According to hybrid DFT (HSE06), Sr3Ag2Fe2O5Se2 (I4/mmm, tetragonal) has a calculated band gap of 2.19 eV. According to DFT (r2SCAN), GaAl2N3 (Cm, monoclinic) has a refractive indices for light polarised (at θ = 28° from z and φ = 0° from x) of 2.123, a refractive indices for light polarised (along b) of 2.126 and a refractive indices for light polarised (at θ = 62° from z and φ = 180° from x) of 2.162. In experiments on GaAl2N3 (alloy, P63mc), the refractive index is 2.174 (film, in the basal plane, prism coupling at 632.8 nm). According to HSE06+SOC, CsSb2S4 (P-1, triclinic) has a undoped Seebeck coefficient (best conducting, 900 K) of -814 μV/K and a undoped Seebeck coefficient (second, 900 K) of 369 μV/K. At the DFT (r2SCAN) level, Nb2V3Ge (P6_3/mmc, hexagonal) shows an absorption of a small sphere in water (400 to 700 nm) of 12 μm²/μm³ and an absorption of a small sphere in water (700 to 1350 nm) of 3.8 μm²/μm³. According to DFT (r2SCAN), Ta2Mo4BC3 (Amm2, orthorhombic) has a mean distance from C to its nearest neighbour of 2.263 Å. At the DFT (LDA) level, kotulskite (palladium monotelluride) (remark: doubtful: it includes the strain energy of another functional's geometry) shows an energy of formation of -0.36 eV/atom. When PdTe (P63/mmc) is measured, the formation enthalpy is -37.7 kJ/mol (kotulskite, 298.15 K). According to DFT (r2SCAN), matlockite-type yttrium oxychloride has a mean Bader charge (Y) of 2.22 e, a mean Bader charge (O) of -1.41 e and a mean Bader charge (Cl) of -0.81 e. At the HSE06+SOC level, CB electrons in V2O5 (vanadium(V) oxide) (Fdd2, orthorhombic) shows a Seebeck coefficient at 900 K (doping 1e+18 per cm³) of -788 μV/K, a Seebeck coefficient at 900 K (doping 1e+19 per cm³) of -590 μV/K, a Seebeck coefficient at 900 K (doping 1e+20 per cm³) of -392 μV/K and a Seebeck coefficient at 900 K (doping 1e+21 per cm³) of -194 μV/K. At the DFT (r2SCAN) level, ScMgCu4 (F-43m, cubic) shows a wavelength (dip in reflectance) of 490 nm and a reflectance (dip in reflectance) of 52 %. According to DFT (r2SCAN), CuGa3 (P4/mmm, tetragonal) has an absorption of a small sphere in water (400 to 700 nm) of 3.7 μm²/μm³ and an absorption of a small sphere in water (700 to 1350 nm) of 1.1 μm²/μm³. According to HISS, Sn(i)^0 in SnZnO2 (Pm, monoclinic) (supercell of 32 atoms) has a calculated widest gap near the Fermi level of 1.244 eV and a calculated gap between filled and empty levels of 1.244 eV. At the DFT (r2SCAN) level, Ba5Sr4In4 (I4/m, tetragonal) shows an electrons outside the atoms per formula unit of 0.24.